Task: estimate the r2SCAN meta-GGA result for tetragonal LaOCl in P4/nmm.
Answer: E_form -3.51 eV atom⁻¹
As measured, it has a formation enthalpy of -1028 kJ/mol (powder, 298 K, oxide melt drop solution calorimetry).